DFT results

Li2AgNpCl8 [P-1] was studied in r2SCAN+U, where its cell volume per atom equals 27 Å³/atom.
Within DFT-r2SCAN, Rh₈Pd [I4/mmm, no. 139] is found to have a cell volume per atom of 14 Å³/atom.
CaAg₂Ge₂ [I4/mmm, no. 139] (-2% strain applied along the [110] axis) was studied in DFT-HSE06, where its cell volume per atom equals 20 Å³/atom. Experiment gives unstrained CaAg2Ge2 (I4/mmm) a volume of 20.49 Å³/atom (diffraction).
Within r2SCAN+U+rVV10, CsTlVCl₆ [C2, no. 5] is found to have a cell volume per atom of 32 Å³/atom.
Within DFT-r2SCAN, CaMnHf₂Se₆ [P-31m, no. 162] is found to have a cell volume per atom of 26 Å³/atom.
Within DFT-r2SCAN, Cr2Ga3Si [C2/m] is found to have a cell volume per atom of 15 Å³/atom.
MgYZn2Hg [I-4m2] was studied in DFT-HSE06, where its cell volume per atom equals 21 Å³/atom.
Within DFT-r2SCAN, Ra₂ScPaO₆ [Fm-3m, no. 225] is found to have a cell volume per atom of 16 Å³/atom.
Within SOGGA, ScFe₆Ge₄ [R-3m, no. 166] (moments aligned in the same direction) is found to have a cell volume per atom of 13 Å³/atom.
LiBa2CuO4 [P4/mmm] was studied in PBEsol+U, where its cell volume per atom equals 15 Å³/atom.
Within r2SCAN+U, RbCuCoO2 [R3m] is found to have a cell volume per atom of 14 Å³/atom.
Within DFT-r2SCAN, ErRuO₄ [P2₁/c, no. 14] is found to have a cell volume per atom of 12 Å³/atom.
Cs2CeI6 [Fm-3m] was studied in DFT-PBEsol, where its cell volume per atom equals 45 Å³/atom.
Bi₄Se₃Te₃ [R3m, no. 160] was studied in HSE06+D3, where its cell volume per atom equals 32 Å³/atom.
C₁₆H₁₉OP [Pc, no. 7] was studied in r2SCAN+rVV10, where its cell volume per atom equals 9 Å³/atom.
Within DFT-PBEsol, wolframite-type GaTaO₄ [P2/c, no. 13] (-2.4% biaxial strain parallel to (001)) is found to have a cell volume per atom of 10 Å³/atom.
Ni₆SnSi [P4/mmm, no. 123] was studied in DFT-r2SCAN, where its cell volume per atom equals 11 Å³/atom.
Within HISS, InSc₃Ag₂ [P4/mmm, no. 123] is found to have a cell volume per atom of 21 Å³/atom.
MnCo₅As [P4/mmm, no. 123] was studied in DFT-r2SCAN (remark: doubtful: it relaxed to a cell whose proportions differ from the given one's by over 8%), where its cell volume per atom equals 13 Å³/atom.
Within r2SCAN+rVV10, La2SnO [P4/nmm] is found to have a cell volume per atom of 26 Å³/atom.
Y₆CuAuAl₄ [I4/mmm, no. 139] was studied in HSEsol, where its cell volume per atom equals 23 Å³/atom.
Within DFT (LDA), In₄PSb₃ [R3m, no. 160] is found to have a cell volume per atom of 31 Å³/atom.
SrPbAlNbO₆ [F-43m, no. 216] was studied in MS-B86bl, where its cell volume per atom equals 12 Å³/atom.
Within AM05, monoclinic B2S3 [P21/c] (remark: it relaxed far from the starting structure) is found to have a cell volume per atom of 51 Å³/atom. As measured, it has a volume of 20.04 Å³/atom (diffraction).
Within r2SCANh, AgZn₂BO₄ [Pmn2₁, no. 31] (spin polarisation off) is found to have a cell volume per atom of 10 Å³/atom.
GeSb₂ [Pbam, no. 55] was studied in rev-vdW-DF2, where its cell volume per atom equals 30 Å³/atom.
Cs₂GdHoSe₄ [P-3m1, no. 164] was studied in r2SCAN+rVV10, where its cell volume per atom equals 32 Å³/atom.
SrPdO2 [Cmcm] was studied in DFT-r2SCAN, where its cell volume per atom equals 16 Å³/atom.
VWCu2 [Cmmm] was studied in SevenNet-0 (machine-learned potential), where its cell volume per atom equals 13 Å³/atom.
Ba₆Sb₃P [P2₁/c, no. 14] was studied in r2SCAN+rVV10, where its cell volume per atom equals 45 Å³/atom.
Within DFT-r2SCAN, Ba₂RhGa₂ [C2/m, no. 12] is found to have a cell volume per atom of 29 Å³/atom.
Hf₃WN₄ [Cmmm, no. 65] was studied in DFT-PBEsol, where its cell volume per atom equals 11 Å³/atom.